Calculated properties

Calculations on Mg2MnIn3S8 [C2/m] with r²SCAN yield a heat capacity at constant volume (50 K) of 74 J/(mol K), a heat capacity at constant volume (100 K) of 181 J/(mol K), a heat capacity at constant volume (200 K) of 284 J/(mol K), a heat capacity at constant volume (298 K) of 316 J/(mol K), a heat capacity at constant volume (600 K) of 340 J/(mol K) and a heat capacity at constant volume (1000 K) of 346 J/(mol K). With r2SCAN+U, we obtain for LuNiO3 perovskite [P21/c] a heat capacity at constant volume (50 K) of 14.0 J/(mol K), a heat capacity at constant volume (100 K) of 37.0 J/(mol K), a heat capacity at constant volume (200 K) of 76.0 J/(mol K), a heat capacity at constant volume (298 K) of 97.0 J/(mol K), a heat capacity at constant volume (600 K) of 116.5 J/(mol K) and a heat capacity at constant volume (1000 K) of 121.5 J/(mol K). With r²SCAN, we obtain for BaZnCr2O8 [R-3] a heat capacity at constant volume (50 K) of 50 J/(mol K), a heat capacity at constant volume (100 K) of 113 J/(mol K), a heat capacity at constant volume (200 K) of 182 J/(mol K), a heat capacity at constant volume (298 K) of 220 J/(mol K), a heat capacity at constant volume (600 K) of 270 J/(mol K) and a heat capacity at constant volume (1000 K) of 288 J/(mol K). Calculations on Zn4B6O12Te [I-43m] with r²SCAN yield a heat capacity at constant volume (50 K) of 41 J/(mol K), a heat capacity at constant volume (100 K) of 120 J/(mol K), a heat capacity at constant volume (200 K) of 239 J/(mol K), a heat capacity at constant volume (298 K) of 334 J/(mol K), a heat capacity at constant volume (600 K) of 481 J/(mol K) and a heat capacity at constant volume (1000 K) of 536 J/(mol K). With r2SCAN+rVV10, we obtain for HfP2S6 [R3] a heat capacity at constant volume (50 K) of 45.0 J/(mol K), a heat capacity at constant volume (100 K) of 100.8 J/(mol K), a heat capacity at constant volume (200 K) of 161.1 J/(mol K), a heat capacity at constant volume (298 K) of 189.0 J/(mol K), a heat capacity at constant volume (600 K) of 214.2 J/(mol K) and a heat capacity at constant volume (1000 K) of 220.5 J/(mol K). Calculations on Fe7Co [Im-3m] with r²SCAN yield a heat capacity at constant volume (50 K) of 22.4 J/(mol K), a heat capacity at constant volume (100 K) of 92.0 J/(mol K), a heat capacity at constant volume (200 K) of 160.0 J/(mol K), a heat capacity at constant volume (298 K) of 180.0 J/(mol K), a heat capacity at constant volume (600 K) of 194.4 J/(mol K) and a heat capacity at constant volume (1000 K) of 197.6 J/(mol K). Calculations on BaGeB2Se6 [P1] with r²SCAN yield a heat capacity at constant volume (50 K) of 77 J/(mol K), a heat capacity at constant volume (100 K) of 141 J/(mol K), a heat capacity at constant volume (200 K) of 194 J/(mol K), a heat capacity at constant volume (298 K) of 218 J/(mol K), a heat capacity at constant volume (600 K) of 240 J/(mol K) and a heat capacity at constant volume (1000 K) of 246 J/(mol K). Calculations on Cu2AuInS4 [I-42m] with r²SCAN yield a heat capacity at constant volume (50 K) of 64.8 J/(mol K), a heat capacity at constant volume (100 K) of 116.0 J/(mol K), a heat capacity at constant volume (200 K) of 168.0 J/(mol K), a heat capacity at constant volume (298 K) of 184.0 J/(mol K), a heat capacity at constant volume (600 K) of 195.2 J/(mol K) and a heat capacity at constant volume (1000 K) of 198.4 J/(mol K). Calculations on InHfTaO6 [P-31c] with r²SCAN yield a heat capacity at constant volume (50 K) of 28.8 J/(mol K), a heat capacity at constant volume (100 K) of 70.2 J/(mol K), a heat capacity at constant volume (200 K) of 134.1 J/(mol K), a heat capacity at constant volume (298 K) of 171.0 J/(mol K), a heat capacity at constant volume (600 K) of 207.9 J/(mol K) and a heat capacity at constant volume (1000 K) of 217.8 J/(mol K). With r2SCAN+rVV10, we obtain for BaAg2SiSe2S2 [C2] a heat capacity at constant volume (50 K) of 83.2 J/(mol K), a heat capacity at constant volume (100 K) of 132.0 J/(mol K), a heat capacity at constant volume (200 K) of 170.4 J/(mol K), a heat capacity at constant volume (298 K) of 184.0 J/(mol K), a heat capacity at constant volume (600 K) of 195.2 J/(mol K) and a heat capacity at constant volume (1000 K) of 197.6 J/(mol K). Calculations on LaMnSbO [P4/nmm] with r²SCAN yield a heat capacity at constant volume (50 K) of 30.0 J/(mol K), a heat capacity at constant volume (100 K) of 60.0 J/(mol K), a heat capacity at constant volume (200 K) of 84.0 J/(mol K), a heat capacity at constant volume (298 K) of 91.6 J/(mol K), a heat capacity at constant volume (600 K) of 97.6 J/(mol K) and a heat capacity at constant volume (1000 K) of 98.8 J/(mol K). When SrBr2 (P4/n) is measured, the heat capacity is 75 J/(mol K) (298 K). Calculations on α-SrBr2 with r2SCAN+rVV10 yield a heat capacity at constant volume (50 K) of 40.8 J/(mol K), a heat capacity at constant volume (100 K) of 62.7 J/(mol K), a heat capacity at constant volume (200 K) of 71.4 J/(mol K), a heat capacity at constant volume (298 K) of 73.2 J/(mol K), a heat capacity at constant volume (600 K) of 74.4 J/(mol K) and a heat capacity at constant volume (1000 K) of 74.7 J/(mol K). With r²SCAN, we obtain for HgIn2S4 [Fd-3m] a heat capacity at constant volume (50 K) of 54.6 J/(mol K), a heat capacity at constant volume (100 K) of 103.6 J/(mol K), a heat capacity at constant volume (200 K) of 148.4 J/(mol K), a heat capacity at constant volume (298 K) of 161.7 J/(mol K), a heat capacity at constant volume (600 K) of 171.5 J/(mol K) and a heat capacity at constant volume (1000 K) of 173.6 J/(mol K). Calculations on CaP2N4 [Cc] with r²SCAN yield a heat capacity at constant volume (50 K) of 9.8 J/(mol K), a heat capacity at constant volume (100 K) of 32.9 J/(mol K), a heat capacity at constant volume (200 K) of 72.8 J/(mol K), a heat capacity at constant volume (298 K) of 102.2 J/(mol K), a heat capacity at constant volume (600 K) of 146.3 J/(mol K) and a heat capacity at constant volume (1000 K) of 163.1 J/(mol K). Calculations on ordered WSe0.5S1.5 [Pm] with r2SCAN+rVV10 yield a heat capacity at constant volume (50 K) of 11.1 J/(mol K), a heat capacity at constant volume (100 K) of 30.3 J/(mol K), a heat capacity at constant volume (200 K) of 55.2 J/(mol K), a heat capacity at constant volume (298 K) of 64.5 J/(mol K), a heat capacity at constant volume (600 K) of 72.0 J/(mol K) and a heat capacity at constant volume (1000 K) of 73.8 J/(mol K). With r²SCAN, we obtain for Gd3NCl6 [P-1] a heat capacity at constant volume (50 K) of 82 J/(mol K), a heat capacity at constant volume (100 K) of 157 J/(mol K), a heat capacity at constant volume (200 K) of 212 J/(mol K), a heat capacity at constant volume (298 K) of 230 J/(mol K), a heat capacity at constant volume (600 K) of 244 J/(mol K) and a heat capacity at constant volume (1000 K) of 247 J/(mol K). With r²SCAN, we obtain for Er2S3 [Pnma] a heat capacity at constant volume (50 K) of 31.5 J/(mol K), a heat capacity at constant volume (100 K) of 70.5 J/(mol K), a heat capacity at constant volume (200 K) of 105.0 J/(mol K), a heat capacity at constant volume (298 K) of 115.0 J/(mol K), a heat capacity at constant volume (600 K) of 122.0 J/(mol K) and a heat capacity at constant volume (1000 K) of 124.0 J/(mol K). Calculations on Al2GeO4F2 [Pnma] with r²SCAN yield a heat capacity at constant volume (50 K) of 9.0 J/(mol K), a heat capacity at constant volume (100 K) of 42.3 J/(mol K), a heat capacity at constant volume (200 K) of 109.8 J/(mol K), a heat capacity at constant volume (298 K) of 152.1 J/(mol K), a heat capacity at constant volume (600 K) of 200.7 J/(mol K) and a heat capacity at constant volume (1000 K) of 215.1 J/(mol K). With r²SCAN, we obtain for LaCuZnP2 [P3m1] a heat capacity at constant volume (50 K) of 36.5 J/(mol K), a heat capacity at constant volume (100 K) of 75.5 J/(mol K), a heat capacity at constant volume (200 K) of 106.5 J/(mol K), a heat capacity at constant volume (298 K) of 116.0 J/(mol K), a heat capacity at constant volume (600 K) of 122.5 J/(mol K) and a heat capacity at constant volume (1000 K) of 124.0 J/(mol K). Experiment gives FeTiO3 (R-3) a heat capacity of 99.2 J/(mol K) (298.15 K, evaluated compilation). With r2SCAN+U, we obtain for FeTiO3 [P1] a heat capacity at constant volume (50 K) of 9.0 J/(mol K), a heat capacity at constant volume (100 K) of 34.0 J/(mol K), a heat capacity at constant volume (200 K) of 74.5 J/(mol K), a heat capacity at constant volume (298 K) of 95.5 J/(mol K), a heat capacity at constant volume (600 K) of 116.0 J/(mol K) and a heat capacity at constant volume (1000 K) of 121.5 J/(mol K). Calculations on NaSi2N3 [Cmc21] with r²SCAN yield a heat capacity at constant volume (50 K) of 4.8 J/(mol K), a heat capacity at constant volume (100 K) of 25.2 J/(mol K), a heat capacity at constant volume (200 K) of 64.2 J/(mol K), a heat capacity at constant volume (298 K) of 90.6 J/(mol K), a heat capacity at constant volume (600 K) of 127.2 J/(mol K) and a heat capacity at constant volume (1000 K) of 140.4 J/(mol K). Calculations on TiMnCoSi [F-43m] with r²SCAN yield a heat capacity at constant volume (50 K) of 4.8 J/(mol K), a heat capacity at constant volume (100 K) of 31.2 J/(mol K), a heat capacity at constant volume (200 K) of 70.4 J/(mol K), a heat capacity at constant volume (298 K) of 84.8 J/(mol K), a heat capacity at constant volume (600 K) of 95.6 J/(mol K) and a heat capacity at constant volume (1000 K) of 98.4 J/(mol K). With r2SCAN+rVV10, we obtain for KAs4O6Cl [P6/mmm] a heat capacity at constant volume (50 K) of 76 J/(mol K), a heat capacity at constant volume (100 K) of 137 J/(mol K), a heat capacity at constant volume (200 K) of 199 J/(mol K), a heat capacity at constant volume (298 K) of 236 J/(mol K), a heat capacity at constant volume (600 K) of 278 J/(mol K) and a heat capacity at constant volume (1000 K) of 292 J/(mol K). With r²SCAN, we obtain for spinel CdSc2S4 a heat capacity at constant volume (50 K) of 35.7 J/(mol K), a heat capacity at constant volume (100 K) of 88.9 J/(mol K), a heat capacity at constant volume (200 K) of 141.4 J/(mol K), a heat capacity at constant volume (298 K) of 158.2 J/(mol K), a heat capacity at constant volume (600 K) of 170.1 J/(mol K) and a heat capacity at constant volume (1000 K) of 172.9 J/(mol K). With r²SCAN, we obtain for Y2B3C2 [Cmmm] a heat capacity at constant volume (50 K) of 11.9 J/(mol K), a heat capacity at constant volume (100 K) of 42.0 J/(mol K), a heat capacity at constant volume (200 K) of 91.0 J/(mol K), a heat capacity at constant volume (298 K) of 119.0 J/(mol K), a heat capacity at constant volume (600 K) of 152.6 J/(mol K) and a heat capacity at constant volume (1000 K) of 165.2 J/(mol K). Calculations on CdS2O7 [P21/c] with r²SCAN yield a heat capacity at constant volume (50 K) of 42 J/(mol K), a heat capacity at constant volume (100 K) of 80 J/(mol K), a heat capacity at constant volume (200 K) of 128 J/(mol K), a heat capacity at constant volume (298 K) of 161 J/(mol K), a heat capacity at constant volume (600 K) of 212 J/(mol K) and a heat capacity at constant volume (1000 K) of 233 J/(mol K). With r2SCAN+rVV10, we obtain for K3BiTe3 [P213] a heat capacity at constant volume (50 K) of 103.6 J/(mol K), a heat capacity at constant volume (100 K) of 149.8 J/(mol K), a heat capacity at constant volume (200 K) of 167.3 J/(mol K), a heat capacity at constant volume (298 K) of 171.5 J/(mol K), a heat capacity at constant volume (600 K) of 173.6 J/(mol K) and a heat capacity at constant volume (1000 K) of 174.3 J/(mol K). With r2SCAN+rVV10, we obtain for BaTe3 [P-421m] a heat capacity at constant volume (50 K) of 63.2 J/(mol K), a heat capacity at constant volume (100 K) of 86.8 J/(mol K), a heat capacity at constant volume (200 K) of 96.0 J/(mol K), a heat capacity at constant volume (298 K) of 98.0 J/(mol K), a heat capacity at constant volume (600 K) of 99.2 J/(mol K) and a heat capacity at constant volume (1000 K) of 99.6 J/(mol K). With r2SCAN+U, we obtain for Ba3Fe2RhO9 [P63mc] a heat capacity at constant volume (50 K) of 61 J/(mol K), a heat capacity at constant volume (100 K) of 150 J/(mol K), a heat capacity at constant volume (200 K) of 260 J/(mol K), a heat capacity at constant volume (298 K) of 309 J/(mol K), a heat capacity at constant volume (600 K) of 356 J/(mol K) and a heat capacity at constant volume (1000 K) of 368 J/(mol K). Experiment gives CdSe (wurtzite (α), P63mc) a heat capacity of 49.43 J/(mol K) (298.15 K). With r2SCAN+rVV10, we obtain for CdSe [P63/m] a heat capacity at constant volume (50 K) of 23.6 J/(mol K), a heat capacity at constant volume (100 K) of 38.0 J/(mol K), a heat capacity at constant volume (200 K) of 46.2 J/(mol K), a heat capacity at constant volume (298 K) of 48.2 J/(mol K), a heat capacity at constant volume (600 K) of 49.4 J/(mol K) and a heat capacity at constant volume (1000 K) of 49.8 J/(mol K). Calculations on InTeBr [P21/c] with r2SCAN+rVV10 yield a heat capacity at constant volume (50 K) of 41.1 J/(mol K), a heat capacity at constant volume (100 K) of 60.3 J/(mol K), a heat capacity at constant volume (200 K) of 70.5 J/(mol K), a heat capacity at constant volume (298 K) of 72.6 J/(mol K), a heat capacity at constant volume (600 K) of 74.4 J/(mol K) and a heat capacity at constant volume (1000 K) of 74.7 J/(mol K). With r2SCAN+U, we obtain for Mg3CoO4 [Cmmm] a heat capacity at constant volume (50 K) of 6.4 J/(mol K), a heat capacity at constant volume (100 K) of 40.0 J/(mol K), a heat capacity at constant volume (200 K) of 114.4 J/(mol K), a heat capacity at constant volume (298 K) of 151.2 J/(mol K), a heat capacity at constant volume (600 K) of 185.6 J/(mol K) and a heat capacity at constant volume (1000 K) of 194.4 J/(mol K).